{"compound": "TaRuRhAl", "space_group": "P4mm", "method": "GGA-PBEsol", "volume [Å³/atom]": 14.4}
{"compound": "γ-CuBr", "space_group": "F-43m", "method": "r2SCAN+D4", "volume [Å³/atom]": 22.3, "experiment": "volume = 23.09 Å³/atom (diffraction)"}
{"compound": "Sc3Pd4", "space_group": "R-3", "method": "r²SCAN", "volume [Å³/atom]": 17.4}
{"compound": "ScInS2", "space_group": "R-3m", "method": "r²SCAN", "volume [Å³/atom]": 22.7}